| crystal | space group | case | functional | remark | result | experimental value |
|---|---|---|---|---|---|---|
| C15 ZrMo<sub>2</sub> | Fd-3m, No. 227 | - | DFT-r2SCAN | - | density of states within about 0.2 eV of the Fermi energy 0.513 states/eV per atom; direction-averaged ω<sub>p</sub> 5.108 eV; product of resistivity and electron mean free path, averaged over directions 11.94 10⁻¹⁶ Ω m² | - |
| iridium oxide | P4<sub>2</sub>/mnm, No. 136 | +2.4% biaxial strain in the (001) plane | DFT-PBE | - | density of states within about 0.2 eV of the Fermi energy 0.534 states/eV per atom; ΔE vs. the undeformed cell 16.59 meV atom⁻¹; mean in-plane normal stress in the tension-positive convention 9.661 GPa | - |
| SiPt | Pmma | - | DFT-PBEsol | - | density of states within about 0.2 eV of the Fermi energy 0.346 states/eV per atom; direction-averaged ω<sub>p</sub> 6.101 eV; product of resistivity and electron mean free path, averaged over directions 11.14 10⁻¹⁶ Ω m² | SiPt (Pnma): plasma energy = 3.69 eV (film, IR ellipsometry) |
| TiSSe | - | sheet, two layers, turned 180°, S over Se | PBE+D3(BJ) | - | density of states within about 0.2 eV of the Fermi energy 0.237 states/eV per atom; bilayer binding energy 0.353 J/m2 | - |
| Rb | Im-3m | -1.6% biaxial strain in the (001) plane | DFT-PBEsol | - | density of states within about 0.2 eV of the Fermi energy 0.892 states/eV per atom; Fermi velocity averaged over the Fermi surface 7.321 10⁵ m/s; direction-averaged ω<sub>p</sub> 3.780 eV; in-plane Drude plasma frequency 3.784 eV; c-axis unscreened plasma energy 3.770 eV; product of resistivity and electron mean free path, averaged over directions 25.15 10⁻¹⁶ Ω m² | unstrained Rb (Im-3m): plasma energy = 3.65 eV (from optical plasma edge, core polarisation neglected) |
| rhodium dioxide | P4<sub>2</sub>/mnm, No. 136 | - | DFT-PBEsol | - | density of states within about 0.2 eV of the Fermi energy 0.594 states/eV per atom; direction-averaged ω<sub>p</sub> 3.742 eV; in-plane Drude plasma frequency 3.900 eV; c-axis unscreened plasma energy 3.403 eV; product of resistivity and electron mean free path, averaged over directions 11.05 10⁻¹⁶ Ω m²; ρλ figure of merit for basal-plane transport 10.69 10⁻¹⁶ Ω m² | - |
| InCu<sub>2</sub>Sn | P-6m2, No. 187 | on the lattice of AgCu2Sn | DFT-r2SCAN | - | density of states within about 0.2 eV of the Fermi energy 0.334 states/eV per atom; Fermi velocity averaged over the Fermi surface 11.18 10⁵ m/s | - |
| anti-CdI2-type silver oxide | - | on the lattice of Ag2F | DFT-r2SCAN | - | density of states within about 0.2 eV of the Fermi energy 0.838 states/eV per atom; Fermi velocity averaged over the Fermi surface 2.393 10⁵ m/s; direction-averaged ω<sub>p</sub> 3.433 eV; in-plane Drude plasma frequency 3.482 eV; c-axis unscreened plasma energy 3.334 eV; product of resistivity and electron mean free path, averaged over directions 12.38 10⁻¹⁶ Ω m² | - |
| vanadium monoboride | Cmcm, No. 63 | on the lattice of MoB | LDA (VWN) | - | density of states within about 0.2 eV of the Fermi energy 0.380 states/eV per atom; Fermi velocity averaged over the Fermi surface 3.337 10⁵ m/s | - |
| Sc2Si | P63/mmc | on the lattice of Sc2Al | DFT-r2SCAN | - | density of states within about 0.2 eV of the Fermi energy 1.314 states/eV per atom | - |
| antifluorite Mg2Sn | Fm-3m | +2% biaxial strain in the (001) plane | DFT-r2SCAN | - | density of states within about 0.2 eV of the Fermi energy 0.035 states/eV per atom; ΔE vs. the undeformed cell 6.066 meV atom⁻¹; mean in-plane normal stress in the tension-positive convention 1.805 GPa | - |
| TiRu<sub>2</sub>Ga | P4/mmm, No. 123 | on the lattice of TiRu2Al | DFT-PBE | - | density of states within about 0.2 eV of the Fermi energy 0.624 states/eV per atom; Fermi velocity averaged over the Fermi surface 3.849 10⁵ m/s | - |
| HfNbN | P4/nmm | on the lattice of TaNbN | DFT-r2SCAN | - | density of states within about 0.2 eV of the Fermi energy 0.494 states/eV per atom; direction-averaged ω<sub>p</sub> 4.366 eV; in-plane Drude plasma frequency 4.702 eV; c-axis unscreened plasma energy 3.600 eV; product of resistivity and electron mean free path, averaged over directions 12.36 10⁻¹⁶ Ω m²; ρλ figure of merit for basal-plane transport 10.87 10⁻¹⁶ Ω m² | - |
| titanium disulfide | - | two-dimensional crystal, two layers, parallel, S over a deeper S | vdW-DF-cx | doubtful | density of states within about 0.2 eV of the Fermi energy 0.130 states/eV per atom | - |
| LaAuGe | P6<sub>3</sub>mc, No. 186 | +0.75% biaxial strain in the (0001) plane | DFT (LDA) | doubtful | density of states within about 0.2 eV of the Fermi energy 0.128 states/eV per atom | - |
| VNbSe<sub>4</sub>(100) slab | Cmmm, No. 65 | 8.7 Å film | DFT-PBEsol | - | density of states within about 0.2 eV of the Fermi energy 0.490 states/eV per atom; spin polarization near the Fermi level 22.29 %; maximum spin magnetic moment on a single atom 1.184 μB | - |